{"compound": "orthorhombic Ag3PS4 (010)/rhombohedral NaErS2 (0001) interface", "method": "r²SCAN+rVV10", "ideal work of separation (W_sep) [J/m^2]": 0.709, "shortest interatomic distance across the interface [angstrom]": 2.57, "interface dipole [eV]": 2.86}
{"compound": "Cs3TiCl7", "space_group": "P4/mbm", "method": "r²SCAN+rVV10", "average Bader volume per Cs atom [Å³]": 38.2, "average Bader volume per Ti atom [Å³]": 8.1, "average Bader volume per Cl atom [Å³]": 32.3}
{"compound": "KLiHgSe2", "space_group": "C2/m", "method": "r²SCAN+rVV10 shifted to the HSE06 gap", "refractive index n (λ → ∞)": 2.39, "high-frequency relative permittivity": 5.73, "optical constant n at 589 nm": 2.73, "birefringence Δn at long wavelengths": 0.341, "birefringence (λ = 589 nm)": 0.538, "photon energy hν at the 1 per micron onset of direct absorption [eV]": 1.65}
{"compound": "chalcopyrite silver gallium sulfide", "space_group": "I-42d", "method": "DFT-r2SCAN", "κ_lat along the a axis at 300 K from the phonon Boltzmann equation in r2SCAN [W/mK]": 1.07, "BTE-calculated b-direction phonon thermal conductivity κ_ph at 300 K in r2SCAN [W/mK]": 1.07, "lattice thermal conductivity along the c axis at 300 K (BTE, r2SCAN) [W/mK]": 0.94, "phonon MFP at 50% of cumulative κ_L at 300 K from the Boltzmann transport equation with r2SCAN [nm]": 11.8, "lattice contribution to the thermal conductivity at 300 K (directional average, single isotope per element, r2SCAN + BTE) [W/mK]": 1.03, "proportion of heat-carrying phonon scattering due to four-phonon interactions in an r2SCAN BTE calculation at 300 K [%]": 33.3, "experimental value": "thermal conductivity 1.5 W/(m K) (in the basal plane, 300 K), thermal conductivity 1.4 W/(m K) (along c, 300 K)"}
{"compound": "ditellurium iodide (Te2I)", "space_group": "Pnma", "method": "DFT-r2SCAN", "non-SOC r2SCAN band gap [eV]": 0.52, "experimental value": "Te2I (phase not stated): band gap 0.69 eV (single crystal, thermal gap from conductivity, electrical conductivity vs temperature)"}
{"compound": "MgVF6", "space_group": "Fm-3m", "method": "DFT-r2SCAN", "atomic volume [Å³/atom]": 14}
{"compound": "Rh2Co3", "space_group": "I4/mmm", "system": "at p = 2 GPa", "method": "MACE-MPA-0 (machine-learned potential)", "atomic volume [Å³/atom]": 12}
{"compound": "Mg2Cd3Se5", "space_group": "I-4m2", "method": "r²SCAN and r²SCAN+rVV10", "total (electronic + ionic) dielectric constant": 8}
{"compound": "Ba7SnBi2O2(101) slab", "space_group": "I4/mmm", "system": "terminated by a half-occupied layer of BaO over Ba", "method": "r²SCAN+rVV10", "workfunction [eV]": 2.1}
{"compound": "YPaC2(10-14) slab", "space_group": "R-3m", "method": "DFT-r2SCAN", "remark": "on (10−14), next to C and Pa, at a higher saddle than the lowest, with the bond at 1.21 Å", "N2 dissociation TS energy (r2SCAN) [eV]": 0.68}
{"compound": "YScCTe", "space_group": "P63mc", "method": "DFT-r2SCAN", "atomic volume [Å³/atom]": 20}
{"compound": "AgAuCr2Se4", "space_group": "P-6m2", "method": "DFT-r2SCAN", "magnetic moment per atom [μ_B/atom]": 0.0}
{"compound": "RuPt6Ni", "space_group": "P4/mmm", "method": "HSE12s", "remark": "doubtful", "atomic volume [Å³/atom]": 15}
{"compound": "CoMoTeO6", "space_group": "P21212", "system": "neutral Mo vacancy, Mo-rich", "method": "r²SCAN+U+rVV10", "net moment change [μ_B]": 0.0}
{"compound": "Fr2EuF4", "space_group": "I4/mmm", "method": "DFT-r2SCAN", "Fermi-level density of states [per eV per atom]": 0.40}
{"compound": "LiBa4Nb3O12", "space_group": "Im-3m", "method": "DFT-PBEsol", "atomic volume [Å³/atom]": 14, "experimental value": "LiBa4Nb3O12 (P63mc): volume 13.91 Å³/atom (diffraction)"}